DFT-PBEsol gives Ni4SnSiO8 [F-43m] (at 8 GPa) a calculated band gap of 0.41 eV.

DFT-r2SCAN gives CrHfN2 [R-3m] a calculated band gap of 0.00 eV.

r2SCAN+D3(BJ) predicts that GaSnSe [C2/m] has a calculated band gap of 0.00 eV.

DFT-HSE06 predicts that CeHO [R-3m] has a calculated band gap of 2.49 eV.

DFT-HSE06 predicts that Hf4FeZn3 [P4/mmm] (ISPIN = 1) has a calculated band gap of 0.00 eV.

DFT-r2SCAN predicts that La2Mg3Sn2 [C2/m] has a calculated band gap of 0.00 eV.

r2SCAN+U+rVV10 predicts that MgFe2Br8 [C2/m] has a calculated band gap of 2.09 eV.

r2SCAN+SOC predicts that the (001) Zr2IrP surface [P21/m] (14.1-Å-thick slab) has a calculated band gap of 0.00 eV.

DFT-HSE06 gives Na3Sr3SbAs2 [P-62m] a calculated band gap of 1.45 eV.

DFT (LDA) gives CrMoAs2 [Pmc21] (at 8 GPa) a calculated band gap of 0.00 eV.

Experimentally, V3Ge (Pm-3n) has a band gap of 0 eV (a metal, no gap). SCAN+rVV10 predicts that A15 V3Ge [Pm-3n] has a calculated band gap of 0.00 eV.

an optimally tuned hybrid with spin-orbit coupling predicts that Ti9SnO20 [C2/m] has a calculated band gap of 3.61 eV.

DFT-HSE06 gives CaCoAuSi2 [I-4m2] a calculated band gap of 0.00 eV.

PBEsol+SOC predicts that Cu7Ag [Fm-3m] has a calculated band gap of 0.00 eV.

HSE12 gives Au6CdAg [Cmmm] a calculated band gap of 0.00 eV.

DFT-HSE06 predicts that Y2AgBiO6 [R3] has a calculated band gap of 2.08 eV.

DFT-r2SCAN gives Ca2Au2Cd3 [C2/m] a calculated band gap of 0.00 eV.

r2SCAN+rVV10 gives TlReCl6 [C2/c] a calculated band gap of 0.00 eV.

In experiments on unstrained AlSb (phase not stated), the band gap is 1.6 eV (indirect, conduction minimum at X). TASK gives wurtzite AlSb [P63mc] (-0.75% biaxial strain in the (0001) plane) a calculated band gap of 2.12 eV.

rev-vdW-DF2+SOC gives CdSnCl6 [R-3] a calculated band gap of 1.90 eV.

rMS-RPBEl predicts that the (11-20) facet of iridium trifluoride (IrF3) [R-3c] (12.4-Å-thick slab) has a calculated band gap of 0.34 eV.

When unstrained Ag (Fm-3m) is measured, the band gap is 0 eV (a metal, no gap). DFT-PBEsol gives hcp silver [P63/mmc] (-2% isotropic strain within the (11-20) plane) a calculated band gap of 0.00 eV.

DFT-HSE06 predicts that RbTl4Np3O12 [Im-3m] has a calculated band gap of 0.00 eV.

PBEsol0 predicts that AgBiO2 [C2/m] has a calculated band gap of 3.13 eV.

DFT-HSE06 gives K4Fe2O5 [P21/c] a calculated band gap of 4.27 eV.

DFT-HSE06 gives AcMnGeO5 [C2/c] a calculated band gap of 3.61 eV.

In experiments on unstrained BN (hexagonal, P63/mmc), the band gap is 6.4 eV (approximate). TASK gives h-boron nitride [P63/mmc] (+1.5% uniaxial deformation along [1-100]) a calculated band gap of 5.73 eV.

B3LYP predicts that Zn4O3S [I-42m] (+1.6% uniaxial strain along [110], other dimensions held) has a calculated band gap of 2.60 eV.

DFT-r2SCAN predicts that Sr2Ni3CuGe2 [P3m1] has a calculated band gap of 0.00 eV.

DFT-HSE06 gives CaTi2O5 [Pnma] a calculated band gap of 4.48 eV.

DFT-HSE06 predicts that LaLuAg2Cu2Zn6 [Imm2] (+0.8% isotropic strain within the (010) plane) has a calculated band gap of 0.00 eV.

DFT-r2SCAN predicts that Pt7Sn3 [C2/m] has a calculated band gap of 0.00 eV.